Simulation summary

## BaVO₂H (P4/mmm)
r2SCAN results
cell volume per atom: 12.5 Å³ per atom

## Ba2CuZn (R3m)
PET-OMat-S (machine-learned potential) results
cell volume per atom: 38.5 Å³ per atom

## rock-salt silver bromide (Fm3̄m)
HSE06 results
cell volume per atom: 24.8 Å³ per atom
measured: volume = 24.04 Å³/atom (diffraction)

## Sc₄PtNi₂Ge (R3̄m)
r2SCAN+rVV10 results
cell volume per atom: 16.7 Å³ per atom

## InNbO₃ (R3m)
MACE-MPA-0 (machine-learned potential) results
cell volume per atom: 14.4 Å³ per atom

## Hf2ZrVN4 (Pmmm), at 3 GPa
PBEsol results
remark: doubtful: the run may have ended in a false, metastable or unconverged electronic or spin state
cell volume per atom: 10.7 Å³ per atom

## Ti₂Ir₂Au (P4/mbm)
r2SCAN results
cell volume per atom: 15.9 Å³ per atom

## Ca2PdO4 (Cmmm)
HSE06 results
cell volume per atom: 14.3 Å³ per atom

## HgV₂Te₄ (C2/m)
r2SCAN+rVV10 results
cell volume per atom: 27.0 Å³ per atom

## LiPt₂ (R3̄m)
rev-vdW-DF2 results
cell volume per atom: 14.4 Å³ per atom
measured: LiPt2 (Fd-3m): volume = 18.29 Å³/atom (diffraction)

## C₁₀H₁₆BrN₂S₄Sb (P1̄)
r2SCAN+rVV10 results
cell volume per atom: 11.4 Å³ per atom

## Cs2PSe5 (P-1)
r2SCAN+rVV10 results
cell volume per atom: 34.6 Å³ per atom

## 8H-silicon carbide, ε_[0001] = -1.5%, uniaxial
r2SCAN results
cell volume per atom: 10.2 Å³ per atom
measured: unstrained SiC (8-layer polytype, P63mc): volume = 10.34 Å³/atom (diffraction)

## LiRhSe₂ (R3̄m)
r2SCAN results
cell volume per atom: 18.3 Å³ per atom

## AuCuCoSn (Ama2)
r2SCAN results
cell volume per atom: 15.5 Å³ per atom

## GdAgSi (P6̄2m)
PBEsol results
cell volume per atom: 19.7 Å³ per atom

## MnCu₄Sn (F4̄3m)
r2SCAN results
cell volume per atom: 13.8 Å³ per atom

## Ti₃MoIr₂ (Cmmm)
r2SCAN results
cell volume per atom: 15.0 Å³ per atom

## Pb₅Si₄C₃ (Pm)
PET-OMat-S (machine-learned potential) results
cell volume per atom: 24.1 Å³ per atom

## Zn₈S₆TeSe (Pm)
r2SCAN results
cell volume per atom: 21.0 Å³ per atom

## SrCd4Sn2 (P42/mnm)
r2SCAN results
cell volume per atom: 26.6 Å³ per atom

## Cs₂InSb (Amm2)
r2SCAN results
cell volume per atom: 49.8 Å³ per atom

## Na3Ag3As2 (R-3m)
r2SCAN results
cell volume per atom: 23.2 Å³ per atom

## Mg₄GaSn₄ (I4/mmm)
r2SCAN results
cell volume per atom: 23.1 Å³ per atom

## K₂CaV₂O₇ (P1̄)
r2SCAN results
cell volume per atom: 16.0 Å³ per atom
measured: volume = 16.20 Å³/atom (298 K, diffraction)

## Sr4BiSbBr2 (P21/m), 2 + 2 superlattice
PBEsol results
cell volume per atom: 35.9 Å³ per atom

## orthorhombic cesium lead bromide (Pnma)
MACE-MPA-0 (machine-learned potential) results
cell volume per atom: 40.8 Å³ per atom
measured: volume = 39.83 Å³/atom (diffraction)

## ZrAgCu₄ (F4̄3m)
EAM (force field) results
cell volume per atom: 13.8 Å³ per atom

## TaS₂H (R3m)
MACE-MPA-0+D3(BJ) (machine-learned potential) results
cell volume per atom: 14.9 Å³ per atom

## Mg2ZnAl (Pmmm)
r2SCAN results
cell volume per atom: 18.2 Å³ per atom

## KGdSeS (P2/m)
HSE06 results
cell volume per atom: 28.3 Å³ per atom

## zirconium monotelluride (P4/nmm)
PBEsol results
cell volume per atom: 23.8 Å³ per atom
measured: ZrTe (P-6m2): volume = 23.63 Å³/atom (diffraction)